Measured properties

Experiment gives Rb2MnF4 (tetragonal, I4/mmm, 14 atoms per cell, X-ray powder diffraction) a cell volume of 251.4 Å³.
Experiments find that Lu5Si3 (Mn5Si3 type, P63/mcm, 16 atoms per cell) has a cell volume of 358.4 Å³.
Experiment gives C6H4HgI2N3 (P-1, Z = 2, 298 K, diffraction) a cell volume of 516 Å³.
Experiment gives La2H4Se (R-3m, hexagonal axes, 21 atoms per cell, powder, 310 K, in situ neutron diffraction) a cell volume of 321.8 Å³.
Experiment gives C12H14Cl4N2Pt (P-1, 33 atoms per cell, 173 K, diffraction) a cell volume of 367.9 Å³.
Experiment gives AlSb (cubic, F-43m, Z = 4) a cell volume of 231.5 Å³.
Experiment gives MgNi2 (P63/mmc, Z = 8, 297 K, powder XRD) a cell volume of 319 Å³.
Experiment gives YCo2B2 (I4/mmm, Z = 2, powder, X-ray diffraction) a cell volume of 118.7 Å³.